| Compound | Space group | System | Theory | Minimum direct G0W0 band gap (r2SCAN starting point) [eV] | G₀W₀/r²SCAN gap difference Eg(direct) − Eg(fundamental) [eV] | experiment |
|---|---|---|---|---|---|---|
| NaNbWO6 | R3, #146 | start: r²SCAN | G0W0 from r2SCAN | 3.98 | 0.00 | - |
| CdSn4Te5 | P3m1, #156 | start: r²SCAN | G0W0 from r2SCAN | 0.88 | 0.00 | - |
| La2MgPdO6 | R-3 | start: r²SCAN | G0W0 from r2SCAN | 3.67 | 0.00 | - |
| Pb2HgCl6 | P-62m, #189 | start: r²SCAN | G0W0 from r2SCAN | 3.96 | 0.18 | - |
| SnP2Se6 | P-31c | start: r²SCAN | G0W0 from r2SCAN | 1.40 | 0.16 | - |
| Ca3InP3 | Pnma | - | G0W0 from r2SCAN | 2.02 | 0.00 | - |
| RuSi4P4 | P1, #1 | start: r²SCAN | G0W0 from r2SCAN | 2.38 | 0.42 | - |
| Zn2GeO4 | I-42d, #122 | start: r²SCAN | G0W0 from r2SCAN | 4.52 | 0.05 | Zn2GeO4 (R-3): band gap = 4.68 eV |
| Sr2GaNbO6 | I4/m, #87 | start: r²SCAN | G0W0 from r2SCAN | 5.48 | 0.02 | band gap = 3.8 eV (powder, diffuse reflectance) |
| Li5GeN3 | Imm2, #44 | start: r²SCAN | G0W0 from r2SCAN | 3.60 | 0.00 | - |
| KWO2N | C2/c, #15 | start: r²SCAN | G0W0 from r2SCAN | 5.04 | 0.06 | - |
| α-SrTa2O6 | - | - | G0W0 from r2SCAN | 5.28 | 0.00 | band gap = 4.4 eV (orthorhombic) |
| corundum-type Mg4Ta2O9 | P-3c1 | start: r²SCAN | G0W0 from r2SCAN | 6.94 | 0.00 | - |
| CsGaO2 | I-42d | - | G0W0 from r2SCAN | 5.82 | 0.00 | - |
| ordered K2Mg0.5Zn0.5O2 | I222, #23 | - | G0W0 from r2SCAN | 5.11 | 0.08 | - |
| BaCdSbH | P3m1, #156 | start: r²SCAN | G0W0 from r2SCAN | 1.81 | 0.05 | - |
| K2AgVS4 | Fddd, #70 | start: r²SCAN | G0W0 from r2SCAN | 2.79 | 0.05 | - |
| LaBiO2Te | Cmcm, #63 | start: r²SCAN | G0W0 from r2SCAN | 2.27 | 0.31 | - |
| NaLiTiS3 | Cm, #8 | - | G0W0 from r2SCAN | 2.59 | 0.03 | - |
| Cs2CuSb | Cmcm, #63 | start: r²SCAN | G0W0 from r2SCAN | 2.00 | 0.00 | - |
| MgTe | F-43m, #216 | - | G0W0 from r2SCAN | 4.13 | 0.00 | band gap = 3.5 eV (quoted in the Experimental column of Table 1) |
| NaNbOF4 | C2, #5 | - | G0W0 from r2SCAN | 7.53 | 0.00 | - |